DFT results

Al<sub>3</sub>Sr<sub>2</sub>Si (R-3m, #166) by DFT (r2SCAN) -> energy above hull (E<sub>hull</sub>) 97 meV/atom, energy of cohesion 3.47 eV atom⁻¹, D(E<sub>F</sub>) 0.42 per eV per atom, unenhanced Sommerfeld coefficient γ 5.88 mJ/(mol K²), ρ 3.51 g/cc
Mo<sub>3</sub>P (Pm-3n, #223) by PBEsol+DMFT -> Sommerfeld coefficient γ 5.792 mJ/(mol K²); vs measured: Mo3P (I-42m): Sommerfeld coefficient = 10.32 mJ/(mol K²) (by heat capacity, on a polycrystal)
Al<sub>3</sub>Co<sub>2</sub> (I4/mmm, #139) by PBEsol+DMFT -> Sommerfeld coefficient γ 18.730 mJ/(mol K²)
Co<sub>4</sub>FeRu (Pmmm, #47) by PBEsol+DMFT -> Sommerfeld coefficient γ 42.942 mJ/(mol K²)